sX-LDA run on B3PAsSb [P3m1], +1.6% uniaxial strain along [0001], other dimensions held finished: calculated energy gap = 0.69 eV
r²SCAN+rVV10 run on Sr₂HgBi₂ [#36] finished: DOS(EF) = 0.004 per eV per atom
PET-OMat-S (machine-learned potential) run on A15 V3Si [Pm-3n] (remark: doubtful: the cell is unstable against strain in DFT) finished: aggregate compressional wave velocity VP = 6.802 km/s, speed of sound (shear waves, polycrystal) = 3.494 km/s, elastic-constant Debye temperature TD = 495.6 K [lab value: longitudinal speed of sound = 7.116 km/s (ultrasonic), transverse speed of sound = 3.82 km/s (by ultrasound), Debye temperature = 501 K (calorimetric)]
r²SCAN+rVV10 run on monoclinic Ni₃Sn₄(100)/tetragonal HfSiS(001) interface finished: shortest interfacial contact distance = 2.08 Å
r²SCAN+U+rVV10 run on Cs₂KMn₂Br₇ [#139] finished: electron effective mass in the ab plane = 0.33 m_e, electron effective mass along c = 1.1 m_e
r²SCAN+rVV10 with HSE06 band edges run on R-3c GaF3(10-14) on Fm-3m PbTe(100) finished: band offset VBM(GaF₃) − VBM(PbTe) = -8.11 eV
MACE-MPA-0 (machine-learned potential) run on La₂InSn₃Al₄ [#38], lattice parameters set to La₂InGa₃Al₄ values finished: frequency of the lowest Γ-point optical mode (negative values denote imaginary frequencies) = -89.64 1/cm
HSE06 run on Rb₃TaTe₄ [#217] finished: calculated min. direct gap = 2.089 eV, single-crystal elastic constant C11 = 23.96 GPa, single-crystal elastic constant C12 = 3.61 GPa, single-crystal elastic constant C44 = -2.80 GPa
PBEsol run on ordered Zn₀.₂₅Cd₀.₇₅Te [#38] (remark: without LO-TO splitting) finished: highest optical phonon frequency at Γ = 165 1/cm
rev-vdW-DF2 run on Rb₃TlCl₄ [#139], (100) plane strained biaxially by +1.5% finished: calculated min. direct gap = 3.776 eV
r2SCAN run on Zr₄In₂CN [#164] finished: R at λ = 450 nm = 51 %, R at λ = 550 nm = 55 %, R at λ = 633 nm = 53 %, R at λ = 650 nm = 53 %
r²SCAN with HSE06 band edges run on Al₄SnO₇ [#31], O self-interstitial, optimal growth conditions for forming the defect finished: defect formation energy ΔHD,q (q = +2, EF = EV) = 3.25 eV, defect formation energy ΔHD,q (q = +1, EF = EV) = 3.24 eV, defect formation energy ΔHD,q (q = 0, EF = EV) = 3.11 eV, defect formation energy ΔHD,q (q = -1, EF = EV) = 5.80 eV, defect formation energy ΔHD,q (q = -2, EF = EV) = 7.64 eV